DFT results

r2SCAN+rVV10 predicts that triclinic NbS2F2 in P-1, no. 2 has a bulk over shear modulus of 1.78, a longitudinal sound speed of 4.36 km/s, a transverse sound speed of 2.47 km/s, a mean sound speed of 2.74 km/s, a Debye temperature of 321 K and a minimum lattice thermal conductivity of 0.80 W/(m K).
r2SCAN+U gives MnO(SO4) in Pnma a mean on site force constant (Mn) of 421 N/m, a mean on site force constant (S) of 1140 N/m and a mean on site force constant (O) of 348 N/m.
r2SCAN+rVV10 with HSE06 band edges gives the Bi2Te2S/TiNBr vdW heterojunction (remark: unreliable, as it has next to no gap) an electron barrier from the lower sheet into the upper of 0.361 eV.
DFT-r2SCAN predicts that Ca2Pt3InSi4 in P-4m2 has a shear modulus of 39.7 GPa, a Young's modulus of 107 GPa, a Poisson ratio of 0.35, a density of 8.12 g/cm³, a hydrostatic bulk modulus of 121 GPa and a universal anisotropy index of 0.21.
r2SCAN+rVV10 gives orthorhombic FeS in Cmme, no. 67 a bulk modulus of 33 GPa. In the lab, FeS (P-62c) shows a bulk modulus of 73 GPa (300 K, compression data).
DFT-HSE06 gives the H-Ga pair (H_i–Ga_Sn) in rutile SnO2 in P42/mnm, no. 136 a binding energy (positive if they attract) (Ga_Sn(0) + H_i(+1) → Ga_Sn–H_i(+1)) of 0.38 eV and a binding energy (positive if they attract) (Ga_Sn(-1) + H_i(+1) → Ga_Sn–H_i(0)) of 0.80 eV.
DFT-r2SCAN gives tetragonal Ba2Pt4GaGe3 in P-4m2, no. 115 a formation energy of -0.82 eV/atom.
DFT-r2SCAN predicts that the (110) surface of Mn5Sn7 in I4mm (ending in half a plane of Sn over Sn) has an outer atoms move out from slab middle (Sn) of -0.10 Å.
DFT-r2SCAN predicts that tetragonal BaMg2Al2 in I4/mmm, no. 139 has a reflectance (450 nm) of 50 %, a reflectance (550 nm) of 52 %, a reflectance (633 nm) of 58 % and a reflectance (650 nm) of 59 %.
DFT-r2SCAN predicts that a rhombohedral LiMoN2(10-14) slab in R3m, no. 160 has a surface energy of 1.12 J/m2.
r2SCAN+rVV10 predicts that CH3CoNa3O7P2 in P21/m (remark: without LO-TO splitting) has a highest zone-center phonon frequency of 3776 cm-1.
HSE06 with spin–orbit coupling predicts that positive charge carriers (holes) in orthorhombic BaRu2Ge2 in Fddd, no. 70 has a highest power factor over relaxation time (300 K) of 16 ×10¹⁰ W/(m K² s), a highest power factor over relaxation time (600 K) of 27 ×10¹⁰ W/(m K² s) and a highest power factor over relaxation time (900 K) of 30 ×10¹⁰ W/(m K² s).
r2SCAN+U predicts that monoclinic Na2CaUCl8 in P2/m, no. 10 has a volume of 28.6 Å³/atom.
DFT-HSE06 gives LiNpZrSe4 in Imma a calculated band gap of 0.40 eV.
an optimally tuned hybrid (PBE-based) predicts that Ag2CuVTe4 in P-42m has a tuned share of exact exchange at short range of 12.4 % and a spread of the Wannier function that it's tuned on of 3.87 Å².
HSE06 with spin–orbit coupling gives positive charge carriers (holes) in orthorhombic TlHCO2 in Pnna, no. 52 a Seebeck coefficient at 300 K (doping 1e+18 per cm³) of 584 μV/K, a Seebeck coefficient at 300 K (doping 1e+19 per cm³) of 386 μV/K, a Seebeck coefficient at 300 K (doping 1e+20 per cm³) of 193 μV/K and a Seebeck coefficient at 300 K (doping 1e+21 per cm³) of 48 μV/K.
r2SCAN and r2SCAN+rVV10 gives monoclinic Th(SO4)(TeO3) in P21/c, no. 14 a static dielectric constant of 12.2.
DFT-r2SCAN gives orthorhombic MgZnMoO4 in Imma, no. 74 a mean field temperature of 656 K and a Curie Weiss temperature of -516 K.
DFT-r2SCAN predicts that hexagonal CaPt3B2 in P6/mmm, no. 191 has a calculated band gap of 0.00 eV.
DFT-r2SCAN gives tetragonal Ba3Cu3Sc4O12 in I4/mcm, no. 140 a rms displacement at 298 K (O, c) of 0.090 Å and a rms displacement at 298 K (O, perpendicular to c) of 0.090 Å.
r2SCAN+U predicts that monoclinic RbPuCl5 in C2/c, no. 15 has a magnetisation of 0.19 T.
HISS predicts that the (100) surface of LaAgOSe in P4/nmm (4.1 Å film) (remark: doubtful: it includes the strain energy of another functional's geometry) has a surface energy of 0.71 J/m2.
DFT-r2SCAN predicts that Sr3Al3NbSi2O14 in P321 (at 600 K) has a frequency below which heat is carried in 100 nm grains (50%) of 77 cm-1 and a frequency below which heat is carried in 100 nm grains (90%) of 484 cm-1.
PET-OMAD-S+D3(BJ) (machine-learned potential) gives monoclinic InAl3Ga2N6 in Cm, no. 8 ((001) plane strained biaxially by +3%) an energy relative to the unstrained cell of 23.70 meV/atom and a mean in-plane stress, positive in tension of 10.68 GPa.
DFT-r2SCAN predicts that a tetragonal ordered RuGe0.25Si0.75(110) slab in P4/mmm, no. 123 (d_slab = 4.1 Å) has a work function of 4.76 eV.
DFT-r2SCAN gives ScTiSbO6 in P-31c an electron density of states mass of 3.8 m_e, an effective density of conduction states at 300 K of 1.9e+20 per cm³, a distance to the next conduction band of 0.07 eV, a hole mass of 3.5 m_e, a hole density of states mass of 11 m_e and an effective density of valence states at 300 K of 9.3e+20 per cm³.
DFT-r2SCAN predicts that monoclinic MgCd2O3 in Cc, no. 9 (T = 300 K) has a median free path (heat carriers) of 71 nm, a median speed (heat carriers) of 2.4 km/s and a median lifetime (heat carriers) of 28 ps.
DFT-PBEsol predicts that trigonal ordered Cd0.375Zn0.625S0.625Se0.375 in P3m1, no. 156 has a lowest optical phonon at the zone centre (negative if imaginary) of 23.56 cm⁻¹.
DFT-r2SCAN predicts that tetragonal La2Ir3PtSb4 in P-4m2, no. 115 has a plasma frequency of 3.76 eV, a rms Fermi velocity of 4.54 ×10⁵ m/s, a resistivity times mean free path of 16.6 ×10⁻¹⁶ Ω m², a lowest plasma frequency of 2.53 eV, a highest plasma frequency of 4.25 eV and a resistivity times mean free path along best axis of 13.4 ×10⁻¹⁶ Ω m².
DFT-r2SCAN gives a neutral vacancy on the P sublattice in ferroelectric KDP (KH2PO4) (P-rich) a unrelaxed formation energy of 16.71 eV and a change of net moment of 1 μB.
DFT-r2SCAN gives the 193Ir Mössbauer effect in tetragonal Nb5Rh4Ir in P4/mmm, no. 123 an isomer shift against Ir metal (Ir) of 1.13 mm/s.
DFT-r2SCAN gives rhombohedral ordered In0.5Ga0.5S0.75Se0.25 in R3m, no. 160 a calculated smallest direct gap of 1.268 eV.